When Ca2Pd3AgGe4 [P-4m2] is calculated with r2SCAN meta-GGA, the bare intraband plasma frequency ħω_p is 5.26 eV, the minimum unscreened plasma energy over polarizations is 3.87 eV, the energy of the lowest-lying plasmon is 12.94 eV, the plasmonic figure of merit −ε′/ε″ at 633 nm is 1.3, the percentage of solar radiation absorbed by an opaque slab is 30 % and the VLT (10 nm film) is 43 %.

When S-site Sb (Sb_S) (site 1 of 2) in GaPO2S2 [P1] (1/12 substitution) is calculated with optB86b-vdW (remark: doubtful: it includes the strain energy of another functional's geometry), the ΔE_sub is 2.30 eV.

We ran AM05 on BaCaW2O8 [I-4] (remark: doubtful) and found that its average electron effective mass is 2.10 m_e.

When Zr23S32 [P1] is calculated with r2SCAN meta-GGA, the mean Bader charge on zirconium atoms is 1.86 e and the mean Bader charge on sulfur atoms is -1.34 e.

We ran HSE06 hybrid DFT on Na3CeSm2S6 [C2/m] (remark: 4f levels left out) and found that its theoretical bandgap energy is 2.84 eV.

We ran r2SCAN meta-GGA on ZrMn2C2 [P-3m1] and found that its shear modulus G is 128 GPa, its tensile modulus is 324 GPa, its Poisson's ratio σ is 0.26, its density is 6.87 g/cm³, its hydrostatic bulk modulus is 229 GPa and its Ranganathan–Ostoja-Starzewski anisotropy index is 0.35.

We ran r2SCAN meta-GGA on Hf2BiAs [P63/mmc] and found that its resistivity–mean free path product along the worst axis is 52.7 ×10⁻¹⁶ Ω m².

When PdCoO2/CdTe(001) is calculated with r2SCAN with HSE06 band edges (remark: this method failed a lab check: a barrier's change between two contacts on one III–V crystal; this method failed a lab check: a barrier's change between two nitrides or other such compounds on Si or Ge), the electron injection barrier is 1.11 eV and the hole injection barrier is 0.130 eV.

We ran r2SCAN meta-GGA on Ca5Mg2Zn [Pbam] and found that its density of states at the Fermi level is 0.82 per eV per atom.

We ran r2SCAN meta-GGA on Sr2BiAlS5 [Cmc21] and found that its bulk modulus divided by modulus of rigidity is 1.92, its longitudinal elastic wave velocity (vl) is 4.38 km/s, its transverse acoustic velocity is 2.43 km/s, its average speed of sound is 2.70 km/s, its Debye temperature is 277 K and its glass limit of κ_lat is 0.61 W m-1 K-1.

We ran r2SCAN+rVV10 with HSE06 band edges on I vacancy in Na2PbI4 [Cmmm] (site 4g at 0.24 0 0) (remark: further charges may be stable) and found that its ZPL (h⁺ capture at q = 0) is 2.14 eV, its Franck–Condon shift for hole capture at charge 0 is 0.94 eV, its average phonon energy ⟨ħω⟩ for hole trapping at a defect of charge 0 is 10 meV, its lower bound on the Huang–Rhys factor S for hole capture in charge state 0 is 95.8, its classical hole capture barrier (q = 0) is 0.39 eV and its emission peak energy for radiative hole capture in charge state 0 is 1.20 eV.

We ran r2SCAN meta-GGA on VCoGa2 [P4/mmm] and found that its volume is 12.8 Å3/atom.

When AlAg2 [I4/mmm] is calculated with DFT (PBEsol), the lowest optical-branch frequency at the BZ center (negative for an imaginary mode) is 126.8 cm-1.

We ran r2SCAN0 on Si-site Pb (Pb_Si) in chalcopyrite zinc silicon phosphide (with 25% lead) and found that its theoretical largest Eg near the Fermi energy is 2.318 eV and its theoretical HOMO-LUMO gap is 2.318 eV. When ZnSiP2 (chalcopyrite, I-42d) is measured, the band gap is 2.1 eV (earlier experiments on single crystals).

When monoclinic Ta2O5(110) with a cubic PbTe(111) overlayer is calculated with r2SCAN+rVV10, the W_sep is 0.67 J/m^2, the minimum interfacial distance is 2.36 Å and the potential step due to the interface dipole is -0.35 eV.

We ran r2SCAN meta-GGA on Sr5PtAg2 [C2/c] and found that its nearest-neighbour Sr–Pt distance is 2.98 Å and its nearest-neighbour Sr–Ag distance is 3.22 Å.

When H in an interstitial position (H_i) in InSbS3 [Pnma] (at the chemical potential limit most favorable to the defect) is calculated with r2SCAN+rVV10 with HSE06 band edges, the defect formation energy of the +1 charge state for EF at the valence band edge is -0.39 eV, the defect formation energy of the 0 charge state for EF at the valence band edge is 1.60 eV and the defect formation energy of the -1 charge state for EF at the valence band edge is 3.28 eV.

When Ba2O5I [C2] is calculated with DFT (PBEsol), the volume is 20.6 Å3/atom.

We ran a learned potential on amorphous Al51Si49 oxynitride with 28% N and found that its density is 2.778 g/cm³, its atom density is 82.746 atoms/nm³ and its coordination number averaged over all cations is 4.159.

We ran learned potential, on a structure that it relaxed and DFT didn't on MgCo10Zn4Si5 (001) [P4/m] (slab: large) and found that its ΔE_H* (MLFF energy and relaxation, not DFT-relaxed) is -0.46 eV.

When a crystalline W3Lu electrode on HfO2, interfacial oxygen 7 nm⁻² is calculated with r2SCAN with HSE06 band edges (remark: a learned potential made the glass; doubtful), the hole injection barrier is 4.21 eV.

When RbCeTeSe [R3m] is calculated with r2SCAN+rVV10, the electron DOS mass mde is 19 m_e, the effective density of states for electrons at T = 300 K is 2.1e+21 cm⁻³, the energy offset of the next same-spin conduction band is 0.00 eV, the density of states effective mass of holes is 26 m_e, the effective density of states at the valence band edge at 300 K is 3.4e+21 cm⁻³ and the E(VB) − E(VB−1) in the spin channel of the valence-band maximum is 0.95 eV.

We ran r2SCAN with HSE06 band edges on a vacancy on the Al sublattice (V_Al) in ZnAl10O16 [R3m] (3a position with (x, y, z) = (0, 0, 0.62)) and found that its number of unpaired spins in charge state -2 is 1 and its number of unpaired spins in charge state -3 is 0.00.

We ran PET-OMat (a learned potential that was trained on PBE), at its own relaxed structure and not DFT's on ZrIrSn [P-62c] and found that its volume is 19.5 Å3/atom. When ZrIrSn (P-62m) is measured, the volume is 18.88 Å³/atom (diffraction).

We ran r2SCAN+U on CuCoF6 [P-1] and found that its dE_g/dP is 4.3 meV/GPa, its theoretical band gap volume deformation potential is -0.15 eV, its theoretical derivative of the smallest direct gap with respect to ln V is -0.09 eV, its d ln M/d ln V is -0.13 and its hydrostatic bulk modulus is 35.5 GPa.

We ran r2SCAN+U on Ni2FeF6 [P42/mnm] and found that its magnetic moment per atom is 0.00 Bohr magnetons per atom.

When brannerite-type copper metavanadate [C2/m] is calculated with r2SCAN meta-GGA, the electron DOS mass mde is 22 m_e, the effective density of states for electrons at T = 300 K is 2.5e+21 cm⁻³, the energy offset of the next same-spin conduction band is 1.09 eV, the effective mass (holes) is 6.8 m_e, the density of states effective mass of holes is 6.6 m_e and the effective density of states at the valence band edge at 300 K is 4.2e+20 cm⁻³.

When magnesium orthotellurate (Mg3TeO6) [R-3] is calculated with r2SCAN meta-GGA, the average Mg vibrational frequency ωav is 316 cm-1, the average Te vibrational frequency ωav is 272 cm-1 and the average O vibrational frequency ωav is 472 cm-1.

When zircon-type HfSiO4(110)/cubic CrN(100) is calculated with r2SCAN+rVV10 with HSE06 band edges, the band offset VBM(HfSiO4) − VBM(CrN) is -3.55 eV and the band offset CBM(HfSiO4) − CBM(CrN) is 2.12 eV.

We ran DFT (PBEsol) on a neutral vacancy on the S sublattice (V_S) (site 3 of 3) in La3CrAlS7 [P6_3] (24-atom supercell) (remark: doubtful: the moment doesn't fit the electron count, so bands are partly filled on this k-mesh) and found that its theoretical HOMO-LUMO gap is 0.000 eV.

We ran HSE06 hybrid DFT on Pd8SnGe2 [Immm] and found that its theoretical bandgap energy is 0.00 eV.

When CuMg2V2O8 [P2_1/c] is calculated with r2SCAN+U, the volume is 11.1 Å3/atom.